Computed values

| Formula | Space group | System | Theory | Remark | Result | measured |
|---|---|---|---|---|---|---|
| Zn3Se2Te | Imm2, no. 44 | -3% (001) biaxial strain | SevenNet-l3i5+D3(BJ) (machine-learned potential) | - | mean atomic volume 24 Å³ per atom | - |
| Gd3WB7 | Cmcm | - | r²SCAN | - | B 2p PDOS per atom integrated over occupied states 2.4; normalized first moment of the occupied B 2p projected density of states about EF -3.71 eV | - |
| UOSeBr | R3m, no. 160 | - | r²SCAN+rVV10 | - | nearest-neighbour U–O distance 2.21 Å; nearest-neighbour U–Se distance 2.86 Å; nearest-neighbour O–Br distance 2.97 Å | - |
| Ba3Fe2PbSe9 | P-3m1, no. 164 | - | PBEsol | - | lowest optical phonon frequency at Γ (imaginary shown as negative) -37.40 cm⁻¹ | - |
| amorphous La53Zr47 oxynitride with 25% N | - | - | r²SCAN+rVV10 | a learned potential made the glass | mass density (ρ) 5.912 g/cc; Young's modulus 98.085 GPa; mean cationic coordination number ⟨CN⟩ 6.110; average bond length d_avg 2.338 Å; formation energy E_f -3.140 eV per atom | - |
| ZnCN2 | R-3m | - | PBEsol | - | mean atomic volume 11 Å³ per atom | ZnCN2 (I-42d): volume 13.16 Å³/atom (293 K, diffraction) |
| CaReBr6 | R-3, no. 148 | - | r²SCAN+rVV10 | - | mean local plus induced spin moment per Re atom 3 Bohr magnetons | - |
| Tl3FeI5 | Pmma, no. 51 | - | r²SCAN+U+rVV10 | - | calculated band gap 2.1 eV | - |
| Sr2Zn4GaAl3 | P-4m2, no. 115 | - | r²SCAN | - | real part of the dielectric constant at a wavelength of 633 nm -3.4; absorptive part ε2 of the complex permittivity for 633 nm light 21 | - |
| Y6Pt5Ag | Immm | - | r²SCAN | - | unscreened plasma frequency 5.29 eV; r.m.s. Fermi speed 6.37 ×10⁵ m/s; ρλ 11.8 ×10⁻¹⁶ Ω m²; ωp,min 4.87 eV; largest intraband plasma frequency 5.60 eV; ρλ along the most favorable axis 10.7 ×10⁻¹⁶ Ω m² | - |
| body-centered cubic Au | - | - | EAM (force field) | - | mean atomic volume 17 Å³ per atom | Au (Fm-3m): volume 16.96 Å³/atom (diffraction) |
| sulvanite Cu3VS4 | - | - | r²SCAN+rVV10 | - | formation energy -0.7 eV per atom | - |
| Ba2MgZrS5 | Cmc21 | - | r²SCAN+rVV10 and r²SCAN | - | mean polar LO phonon energy 29 meV | - |
| AgHBr | Fmmm, no. 69 | - | r²SCAN+rVV10 | - | shortest H–H bond length 0.75 Å; nearest-neighbour Ag–Br distance 2.75 Å | - |
| BaAgScTe3 | Cmcm, no. 63 | - | r²SCAN+rVV10 | - | Ag rms displacement from equilibrium along a, ⟨u_a²⟩^(1/2), at 298 K 0.148 Å; square root of the b-axis mean-square displacement of Ag at 298 K 0.135 Å; Ag c-axis RMS displacement at 298 K 0.132 Å; Ba rms displacement from equilibrium along a, ⟨u_a²⟩^(1/2), at 298 K 0.100 Å; square root of the b-axis mean-square displacement of Ba at 298 K 0.122 Å; Ba c-axis RMS displacement at 298 K 0.131 Å | - |
| RbK3(NO3)4 | R32, no. 155 | - | r²SCAN | - | O 2p PDOS per atom integrated over occupied states 4.6; mean energy of the filled oxygen 2p states measured from the valence band edge -3.02 eV | - |
| Rb2YAcO4 | P2/m, no. 10 | - | r²SCAN | - | calculated band gap 3.3 eV | - |
| TmZrSb | I4/mmm, no. 139 | - | r²SCAN | - | ε″ (interband, 0.5 eV) 45; ε″ (interband, 0.75 eV) 40; ε″ (interband, 1 eV) 22; ε″ (interband, 1.25 eV) 15; ε″ (interband, 1.5 eV) 13; ε″ (interband, 2 eV) 13 | - |
| Mn6CoIr | Cmmm, no. 65 | - | r²SCAN | - | formation energy -0.2 eV per atom | - |
| InGe2As | Pmn21, no. 31 | - | r²SCAN+rVV10 | - | mean atomic volume 25 Å³ per atom | - |
| CaNiIn | C2/m, no. 12 | - | r²SCAN | - | C46 11.2 GPa | - |
| AuIn | Fm-3m | - | r²SCAN | - | formation energy -0.2 eV per atom | AuIn (phase not stated): formation enthalpy -10.8 kcal/mol (298.15 K) |
| Ca7FeHf6N14 | P-1 | - | r²SCAN | - | shear modulus 128 GPa; Young's modulus 308 GPa | - |
| Ti2CuBi3 | P-4m2, no. 115 | - | r²SCAN | - | volume magnetization μ0M 0.077 T; Fermi-level spin polarization 4 % | - |